Calculated properties

At the hybrid DFT (HSE06) level, WO2Br2 (Fmm2) shows a calculated band gap Eg of 2.49 eV.
According to DFT (r2SCAN), NaTaN2 (R-3m) ((11-20)-plane biaxial strain: -2.4%, cell clamped out of plane) has an average distance from each atom to its closest neighbor of 2.161 angstrom, a shortest center-to-vertex distance in the N coordination polyhedron of 2.078 angstrom and a longest N–neighbour distance in the first coordination sphere of 2.099 angstrom.
At the DFT (r2SCAN) level, Li2MnAgP2 (P4_2/mcm) shows a largest atomic magnetic moment of 3.55 μ_B, a saturation magnetisation μ_0M_s of 0.00 T, a magnitude of the spin polarization at the Fermi level of 0.0 % and a min(E_non-FM) − EFM of -5 meV per magnetic atom.
According to DFT-PBEsol, ScInN2 (R3m) (under uniaxial strain of +0.75% in the [11-20] direction) has a B0 of 141 GPa.
According to DFT (r2SCAN), BaCaCuHgO4 (P4mm) has a V/N of 16.8 Å^3/atom.
At the G₀W₀@HSE06 level, RbIrPbH6 (F-43m) (start: HSE06) shows a lowest direct HSE06+G0W0 bandgap of 3.77 eV and a difference between the lowest direct and fundamental band gaps (E_dir − Eg) from G₀W₀ on top of HSE06 of 0.00 eV.
According to DFT (r2SCAN), Li2Co4O5 (I-4m2) has a V/N of 10.5 Å^3/atom.
At the r2SCAN+U level, Ba2FeRuO6 (P-6m2) shows a volumetric mass density of 6.33 g/cc and a formation energy ΔEcp relative to the most competing phases of 31 meV per atom.
In experiments on SiO2 (P42/mnm) at ambient pressure, a = 4.177, c = 2.665 Å (single crystal, 297 K, single-crystal X-ray diffraction). In experiments on SiO2 (stishovite, P42/mnm) at ambient pressure, the density is 4.291 g/cm³ (296 K, X-ray diffraction). At the DFT-PBEsol level, stishovite (SiO2) (P42/mnm) (at 8 GPa) shows a length of lattice vector a of 4.153 angstrom, a unit cell dimension c of 2.665 angstrom, a volumetric mass density of 4.341 g/cc, an average distance from each atom to its closest neighbor of 1.757 angstrom, a shortest center-to-vertex distance in the Si coordination polyhedron of 1.757 angstrom and a longest Si–neighbour distance in the first coordination sphere of 1.792 angstrom.
According to DFT-PBEsol, trigonal Y2O2S ((11-20)-plane biaxial strain: +2%, cell clamped out of plane) has an effective mass of electrons of 0.65 m₀.
According to DFT-PBE, Li5Ni3N3 (P-62m) has a calculated band gap Eg of 0.00 eV.
At the r2SCAN+D4 level, Nb2NSe2 (P-3m1) shows a V/N of 17.5 Å^3/atom.
At the DFT (r2SCAN) level, omeiite (OsAs2) (Pnnm) shows a total magnetic moment per atom of 0.00 μ_B/atom.
At the DFT-PBEsol level, GaAlP2 (P3m1) (in the unit cell of InAlP2) shows an average distance from each atom to its closest neighbor of 2.452 angstrom and an average of the 4 shortest interatomic distances from the Ga site of 2.457 angstrom.
According to DFT (r2SCAN), K2NaBP2 (C2/m) has a total magnetic moment per atom of 0.00 μ_B/atom.
At the PET-OMat, harmonic, on a structure that the potential relaxed and DFT didn't level, CuNiPt2O6 (Immm) shows a minimum optical mode frequency at Γ from a machine-learning force field (MLFF, imaginary modes negative) of 107 1/cm, a maximum phonon frequency at Γ from a machine-learned interatomic potential (no NAC) of 721 1/cm, a minimum phonon frequency over cell-doubling q-points with a machine-learned interatomic potential (negative values denote imaginary frequencies) of 36 1/cm, a frequency of the most unstable phonon mode with a machine-learned interatomic potential (negative, or 0 if all modes are stable) of 0 1/cm, a MLIP maximum phonon frequency of 721 1/cm and a ⟨ωph⟩ (ML potential) of 372 1/cm.
At the DFT-PBEsol level, K2BaTi2N4 (I4_1/acd) shows a heat of formation of -0.96 eV/atom.
At the G0W0 with spin-orbit coupling level, TlSe3Cl (P2) shows a calculated band gap Eg of 2.37 eV.
According to DFT (r2SCAN), TiCrRu2As2 (R3m) (remark: without LO-TO splitting) has a highest optical phonon frequency at Γ of 302 1/cm.
At the r2SCAN+U level, MnReCl6 (P312) shows a total magnetic moment per atom of 0.00 μ_B/atom.
When K2S (Fm-3m) at ambient pressure is measured, the volume is 33.65 Å³/atom (diffraction). At the DFT-PBEsol level, antifluorite K2S (pressurized to 2 GPa) shows a V/N of 30.0 Å^3/atom.
According to r2SCAN, MoS2 grown at 400 °C (anion share 0.3) with Nb at a doping level of 10^19.78 cm⁻³ has a log₁₀ of the free-hole density nh in cm⁻³ of 19.78 and a dopant supersaturation of 0.0696 eV.
According to WC, Ga3B2N5 (I-4m2) (shear strain of +4.5% between the [001] and [110] directions) has a calculated minimum direct band gap of 2.834 eV.
According to DFT (r2SCAN), ThRh3B (P-6m2) has a volumetric mass density of 11.79 g/cc, a formation energy ΔEcp relative to the most competing phases of 248 meV per atom, an E_coh of 6.37 eV/atom and a density of states at the Fermi energy of 0.37 per eV per atom.
As measured, ZnTe (P63mc) has a volume of 27.59 Å³/atom (diffraction). According to DFT (LDA), wurtzite ZnTe has a V/N of 27.1 Å^3/atom.
At the r2SCAN+rVV10 level, Cs3GeF7 (Pm-3m) shows a volumetric mass density of 4.57 g/cc, a formation energy ΔEcp relative to the most competing phases of 43 meV per atom and an E_coh of 4.15 eV/atom.
According to WC, PdAuInSb (P3m1) has a V/N of 21.5 Å^3/atom.
According to DFT (r2SCAN), Ba4S3Cl2 (R-3m) has a volumetric mass density of 3.99 g/cc, a formation energy ΔEcp relative to the most competing phases of 41 meV per atom and an E_coh of 4.74 eV/atom.
Experiment gives unstrained MgS (Fm-3m) a volume of 17.61 Å³/atom (diffraction). At the revPBE+D3(BJ) level, rock-salt MgS (Fm-3m) (under uniaxial strain of +2% in the [001] direction) shows a V/N of 17.0 Å^3/atom.
At the HSE (25% exact exchange, 33% in cubic BN) level, diamond (C), doped with 10^20 cm⁻³ B, grown at 1700 °C shows an EA − EV of 0.318 eV.
At the DFT (r2SCAN) level, Sr7Co2O10 (Imm2) (remark: the magnetic order is undecided) shows a total magnetic moment per atom of 0.26 μ_B/atom.
At the DFT (r2SCAN) level, Cu4SeS (C222_1) shows a V/N of 15.5 Å^3/atom.